For tantalum (Ta), the first electron affinity is 32 kJ/mol. For tungsten (W), the first electron affinity is 79 kJ/mol. Rhenium (Re) has a first electron affinity of 5.8 kJ/mol. What is the first electron affinity of osmium (Os)? It is 104 kJ/mol.